Calculated properties

GFN1-xTB (tight binding) predicts that trigonal MoSi3C4 (P3m1) has a V/N of 12.0 Å3/atom.

LAK gives ferroelectric LiNbO3 (R3c) (at 16 GPa) a V/N of 9.9 Å3/atom. Experiment gives LiNbO3 (R3c) at ambient pressure a volume of 10.62 Å³/atom (diffraction).

r2SCAN gives KZnInTe3 (Cc) a V/N of 38.0 Å3/atom.

PBEsol predicts that Sc2Ti2NbC2N3 (R-3m) has a V/N of 10.4 Å3/atom.

r²SCAN+rVV10 gives cubic NaAg3S2 (Fd-3m) a V/N of 19.3 Å3/atom. As measured, it has a volume of 19.66 Å³/atom (diffraction).

r²SCAN+U predicts that CoFe2F6 (C2/m) has a V/N of 11.8 Å3/atom.

r2SCAN predicts that tetragonal Pd2Cu3Cd4In (P4/mmm) has a V/N of 16.3 Å3/atom.

PBE predicts that BaHBr (P4/nmm) has a V/N of 25.8 Å3/atom. In the lab, it shows a volume of 25.79 Å³/atom (diffraction).